Laboratory data

composition, source, unit cell volume
"CsDyCdSe3 (Cmcm, 24 atoms per cell, 153 K, diffraction)", experimental, "744.1 Å³, or 31.00 Å³ per atom"
"La2Zr2O7 (Fd-3m, Z = 8, 298 K)", experimental, "1257 Å³, or 14.29 Å³ per atom"